Simulation summary

1. RaIr4S8 in C2/m, #12: r2SCAN nearest neighbours (Ir–S) 2.27 Å, nearest neighbours (Ra–S) 3.19 Å
2. Ba2SbO2SBr in P21/m: r2SCAN+rVV10 energy above hull 11 meV/atom, cohesive energy 4.80 eV/atom, density 4.99 g/cm³, formation energy with spin-orbit coupling -2.296 eV/atom
3. rhombohedral divanadium trioxide, Mo-on-vanadium substitution, 1 out of 16: r2SCAN (remark: doubtful) lattice constant a 4.963 Å, lattice constant c 14.13 Å, mean distance from the doped site to its 6 nearest neighbours 2.080 Å, change in volume per atom 0.420 %
4. Mo2NiPt in Pmm2, #25, 1:1 superlattice: SevenNet-0 (machine-learned potential) volume 14.5 Å³ per atom
5. C6H5HgN5S2 in C2/c, #15: r2SCAN+rVV10 volume 13.4 Å³ per atom [experiment: volume = 14.20 Å³/atom (298 K, diffraction)]
6. Fe3Al7N10 in R3m, #160: r2SCAN volume 10.6 Å³ per atom
7. Na2LiBe2F7 in P-42_1m, #113: r2SCAN (remark: signs depend on the cell's orientation) second-harmonic coefficient (d14) 0.02 pm/V
8. V2SnC in R-3m, #166: r2SCAN interband ε2 (3 eV) 15, interband ε2 (5 eV) 13
9. barium metaniobate (BaNb2O6) in C2/m, #12: r2SCAN mean electron mass 1.20 electron masses
10. MnTaO4 in P-1, #2: r2SCAN+U net moment 0.00 μB per atom
11. Hf2Mn2Si2C in C2/m, #12: r2SCAN resistivity times mean free path along worst axis 30.8 ×10⁻¹⁶ Ω m²
12. KCu3Te2 in C2/m, K vacancy: HSE06 transition level above valence band (0/-1) 0.03 eV, transition level below conduction band (0/-1) 1.33 eV
13. C9H16N3O5P in P-1, #2: r2SCAN+rVV10 shifted to the HSE06 gap refractive index at 589 nm (at 35° from a) 1.55, refractive index at 589 nm (at 30° from c) 1.75, refractive index at 589 nm (nearly perpendicular to the ac plane) 1.77
14. Sc4CoAu in C2/c, #15: r2SCAN states at the Fermi level per eV per atom of its element (Sc 3d) 0.88, states at the Fermi level per eV per atom of its element (Co 3d) 0.36, states at the Fermi level per eV per atom of its element (Au 5d) 0.056
15. La3Au2Ge2 in C2/m, #12: r2SCAN resistivity times mean free path along worst axis 26.9 ×10⁻¹⁶ Ω m²
16. CuMnPdO4 in Imma, #74: r2SCAN+U calculated least direct gap 0.52 eV